Calculated properties

[HSE] RuP4H4 in C2/c: computed band gap = 2.16 eV
[r²SCAN0] BeZnS2 in P-4m2, -0.5% strain applied along the [100] axis: computed band gap = 4.99 eV
[LDA] TiAgAl2 in P-6m2: computed band gap = 0.00 eV
[r²SCAN+rVV10] 2H-LiNbS2 in P6_3/mmc, -1.5% strain applied along the [0001] axis: computed band gap = 0.81 eV
[PBE0] GeF3 in P21: computed band gap = 6.30 eV
[LDA (VWN)] HfTaCu2 in P-6m2, in the TiTaCu2 lattice: computed band gap = 0.00 eV
[GW (G0W0@PBE)] cubic BAs, -2.25% strain applied along the [110] axis: computed band gap = 1.51 eV [experimental value: unstrained BAs (F-43m): band gap = 1.8 eV (approximate value)]
[r²SCAN] HfTiCN in P3m1, in the HfMoCN lattice: computed band gap = 0.00 eV
[HSE] LiBa4SbSe3 in P6_3/mmc: computed band gap = 1.38 eV
[QSGW] Na3BO3 in Cmc2_1: computed band gap = 8.67 eV
[GW (G0W0@LDA)] NaCl: computed band gap = 8.08 eV [experimental value: band gap = 8.5 eV (NaCl type)]
[r²SCAN] rock-salt CdO, at a pressure of 4 GPa (remark: doubtful: so small a gap may close between the k-points): computed band gap = 0.09 eV [experimental value: CdO (Fm-3m): optical gap = 2.29 eV (polycrystal, direct, Burstein-shifted, electron concentration 0.9 to 1.6e20 cm-3, photocurrent quantum yield spectra)]
[LAK] MoAlGe in P3_212: computed band gap = 0.00 eV
[GGA-PBEsol] ordered CoGe0.25Si0.75 in P2_1, ε = +1.5% along [001], all other strain components zero: computed band gap = 0.00 eV
[HSE] Ra2P2S6 in P2_1/c: computed band gap = 4.17 eV
[DD-r²SCANH with spin-orbit coupling] ordered K0.5Na0.5AsH2 in I4/mcm: computed band gap = 3.74 eV
[AM05+SOC] HfPtSi in F-43m, +2.4% biaxial strain in the (001) plane: computed band gap = 1.00 eV
[GW (G0W0@r²SCAN)] Rb2O2 in Immm, start: r²SCAN: computed band gap = 4.57 eV
[r²SCAN0] PbTiO3 in P4mm: computed band gap = 3.93 eV
[G0W0 with spin-orbit coupling] Tl4SrV2O8 in C2: computed band gap = 3.85 eV
[GW (G0W0@r²SCAN)] Ca3AsCl3 in Pm-3m: computed band gap = 3.91 eV
[GGA-PBEsol] LaVBN in P4/nmm, in the LaNiBN lattice: computed band gap = 0.00 eV
[GGA-PBE] NaWPN4 in I-4: computed band gap = 2.53 eV
[HSE] K2CaH4 in I4/mmm: computed band gap = 4.56 eV
[GGA-PBE] AgAlSiS4 in I-4: computed band gap = 2.43 eV
[r²SCAN] Ag(AsF6)F in P21/m: computed band gap = 1.10 eV
[r²SCAN+U] LiCo2AlO4 in Cmmm: computed band gap = 3.12 eV
[GLLB-SC] BAlN2 in P3m1: computed band gap = 6.85 eV
[mBJ] LaAlO3 in R3m: computed band gap = 4.85 eV [experimental value: LaAlO3 (R-3c): band gap = 5.6 eV (single crystal, optical measurement)]
[HSE] SrGa2Se4 in Cccm: computed band gap = 2.79 eV
[GGA-PBE] Na2Te in Fm-3m: computed band gap = 2.04 eV
[HSE06@PBE] YAlN2 in P3m1: computed band gap = 2.89 eV